Simulation summary

Ca2Ir2La3 (#12) / r2SCAN meta-GGA / formation energy -0.5 eV atom⁻¹
TaRuPd2 (P4/mmm), (100) surface, ending in half a plane of RuPd over TaPd / r2SCAN meta-GGA / change in distance of the outermost Ru atoms from the slab midplane on relaxation -0.16 Å / change in distance of the outermost Pd atoms from the slab midplane on relaxation -0.16 Å
CoO8S2 (#1) / r²SCAN+U / θCW -122 K
CdHgSSe (#160) / r²SCAN+rVV10 / absolute value of the nuclear quadrupole coupling constant of sulfur 2.58 MHz / highest S NQR frequency 1.29 MHz
Cu6NbTaTe8 (#115) / r²SCAN+rVV10 / slope of Eg versus pressure -32.8 meV/GPa / theoretical V(dE_g/dV) 1.25 eV / hydrostatic bulk modulus 38.3 GPa
K3Na2LiTeO6 (Cc), electrons / r²SCAN + SOC / Seebeck coefficient S at T = 300 K and doping concentration 1e+18 cm⁻³ -395 uV/K / Seebeck coefficient S at T = 300 K and doping concentration 1e+19 cm⁻³ -205 uV/K / Seebeck coefficient S at T = 300 K and doping concentration 1e+20 cm⁻³ -65 uV/K
PbC2O4 (C2/c) / r²SCAN+rVV10 / formation energy -1.3 eV atom⁻¹; vs experiment: PbC2O4 (P-1): formation enthalpy -851.4 kJ/mol (298 K)
Ge(SO3)2 (P21/c), interstitial Ge / HSE06 hybrid DFT (remark: further charges may be stable) / (0/2+) transition level above the valence band 3.13 eV / (0/2+) transition level below the conduction band 1.94 eV
Be2F17H4Li2Lu3NNa (#146) / PBE0 / net magnetization 0.0 μB per atom
AsGa4Sb3 (#215) / r²SCAN+rVV10 / centre of gravity of the occupied Sb 5p states with respect to the top of the valence band -3.00 eV / n(As 4s) per atom summed over filled states 1.5 / centre of gravity of the occupied As 4s states with respect to the top of the valence band -11.41 eV / n(As 4p) per atom summed over filled states 3.6 / centre of gravity of the occupied As 4p states with respect to the top of the valence band -3.45 eV
Ga3MnNb2 (#166) / r2SCAN meta-GGA / incompressibility 155 GPa
BaLa2N4Nb (#63) / r2SCAN meta-GGA / ħω_p (intraband, unscreened) 2.58 eV / lowest principal unscreened plasma frequency 2.02 eV / energy of the lowest plasmon mode 1.41 eV / width of the transparent window on the high-energy side of the plasmon 0.00 eV / solar absorptance of an opaque sample 71 % / light transmittance τv of a 10 nm layer 83 %
Ga2H8LiRb (#148) / HSE06 hybrid DFT / theoretical band-gap energy 6.2 eV
zinc-blende CdO / r2SCAN meta-GGA / cell volume per atom 16 Å^3/atom; vs experiment: CdO (Fm-3m): volume 12.95 Å³/atom (diffraction)
BMgPd2Pt (#123) / r2SCAN meta-GGA / Fermi-level DOS including spin-orbit effects 0.51 per eV per atom
AgIn2AsS2 (I-4m2) / r²SCAN+rVV10 / mean sound velocity (Debye average) 2.04 km s⁻¹ / maximum sound velocity over all directions 4.34 km s⁻¹ / minimum sound velocity over all directions 1.44 km s⁻¹ / polycrystalline acoustic impedance 20.9 MRayl / minimum lattice thermal conductivity at 300 K (Cahill model) 0.47 W/(m·K)